Simulation summary

| crystal | space group | case | functional | result | experiment |
|---|---|---|---|---|---|
| LuNi3Si2 | P6/mmm | +1.5% biaxial strain in the (0001) plane | r²SCAN | lattice parameter a 5.155 Å; length of lattice vector c 3.552 Å; theoretical density 8.273 g cm⁻³; mean nearest-neighbour distance 2.427 Å; shortest Lu–neighbor distance in the first coordination shell 2.976 Å; longest Lu–neighbour distance in the first coordination sphere 3.130 Å | - |
| Pb2Cd2S3Se | R3m | - | HSE | lattice parameter a 4.075 Å; length of lattice vector c 39.95 Å; theoretical density 7.061 g cm⁻³; mean nearest-neighbour distance 2.824 Å; average distance between Cd and its 6 nearest neighbours 2.790 Å | - |
| post-perovskite MgGeO3 | - | Si_O center (4-fold site), site fraction 1/30 | HSE | lattice parameter a 2.823 Å; lattice parameter b 9.681 Å; length of lattice vector c 7.152 Å; average bond length at the dopant site (4 nearest neighbors) 2.211 Å; lattice volume change on a per-atom basis 7.581 % | - |
| Si7CGe6 | R3 | Al substituting for Si (site 2 of 3), 1 in 14 | r²SCAN | lattice parameter a 10.02 Å; length of lattice vector c 9.328 Å; ⟨dNN⟩ at the dopant site 2.042 Å; lattice volume change on a per-atom basis 0.761 % | - |
| RuRhZnSn | #216 | - | r²SCAN | lattice parameter a 6.195 Å; theoretical density 10.84 g cm⁻³; mean nearest-neighbour distance 2.683 Å | - |
| ordered PbZn0.5Hg0.5Te2 | #10 | 1.5 GPa | r²SCAN | lattice parameter a 7.550 Å; lattice parameter b 4.344 Å; length of lattice vector c 7.578 Å; theoretical density 8.439 g cm⁻³; mean nearest-neighbour distance 3.003 Å; shortest Hg–neighbor distance in the first coordination shell 3.017 Å | - |
| Y2RuZnC | P4/mmm | - | r²SCAN | lattice parameter a 4.952 Å; length of lattice vector c 3.870 Å; theoretical density 6.234 g cm⁻³; mean nearest-neighbour distance 2.393 Å; average distance between C and its 2 nearest neighbours 1.935 Å | - |
| CO2 | #205 | 0.5 GPa | HSE06+D3 | lattice parameter a 5.577 Å; theoretical density 1.685 g cm⁻³; mean nearest-neighbour distance 1.162 Å; shortest O–neighbor distance in the first coordination shell 1.162 Å; longest O–neighbour distance in the first coordination sphere 1.162 Å; volume change -5.422 % | CO2 (pyrite type, Pa-3) at ambient pressure: a = 5.63 Å (solid); CO2 (solid, Pa-3) at ambient pressure: density 1.53 g/cm³ (solid) |
| NO2 | #204 | 1 GPa | HSE06+D3 | lattice parameter a 7.627 Å; theoretical density 2.066 g cm⁻³; mean nearest-neighbour distance 1.188 Å; shortest O–neighbor distance in the first coordination shell 1.188 Å; longest O–neighbour distance in the first coordination sphere 1.188 Å; volume change -7.713 % | NO2 (solid, Im-3) at ambient pressure: density 1.979 g/cm³ (78 K); NO2 (Im-3) at ambient pressure: a = 7.793 Å (single crystal, 140 K, single-crystal neutron diffraction) |
| ZrAu3 | #59 | - | r²SCAN | lattice parameter a 4.841 Å; lattice parameter b 6.139 Å; length of lattice vector c 4.916 Å; theoretical density 15.51 g cm⁻³; mean nearest-neighbour distance 2.873 Å | a = 4.802 Å (polycrystal, X-ray Rietveld refinement, on the paper's own axes) |
| Nb2CAs MAX phase | - | - | rev-vdW-DF2 | lattice parameter a 3.326 Å; length of lattice vector c 11.943 Å | a = 3.31, c = 11.9 Å (MAX phase) |
| chalcopyrite ZnSiAs2 | #122 | vanadium incorporated on the Si sublattice, site fraction 1/8 | r²SCAN | lattice parameter a 5.606 Å; length of lattice vector c 10.99 Å; average bond length at the dopant site (4 nearest neighbors) 2.402 Å; lattice volume change on a per-atom basis 0.572 % | - |
| ScBi3Sb2Te9 | #156 | ε_[11-20] = +1%, uniaxial | HSE06+D3 | lattice parameter a 4.299 Å; length of lattice vector c 30.87 Å; theoretical density 6.894 g cm⁻³; mean nearest-neighbour distance 3.014 Å; shortest Te–neighbor distance in the first coordination shell 2.868 Å; longest Te–neighbour distance in the first coordination sphere 3.289 Å | - |
| M'-type YTaO4 | - | - | r²SCAN | lattice parameter a 5.115 Å; lattice parameter b 5.459 Å; length of lattice vector c 5.305 Å; theoretical density 7.532 g cm⁻³; mean nearest-neighbour distance 1.974 Å; lattice angle β of the conventional cell 96.47 degrees | a = 5.109, c = 5.296 Å (powder, synchrotron X-ray diffraction, on the paper's own axes); YTaO4 (M' monoclinic, P2/c): density 7.55 g/cm³ (lightly doped phosphor) |
| Na2B8O13 | P21/c | - | HSE06+D3 | lattice parameter a 8.339 Å; lattice parameter b 17.705 Å; length of lattice vector c 6.475 Å; angle β between lattice vectors a and c 97.54 degrees | - |
| BaMnZnF6 | P312 | - | HSE | lattice parameter a 5.527 Å; length of lattice vector c 5.536 Å; theoretical density 4.213 g cm⁻³; mean nearest-neighbour distance 2.123 Å | - |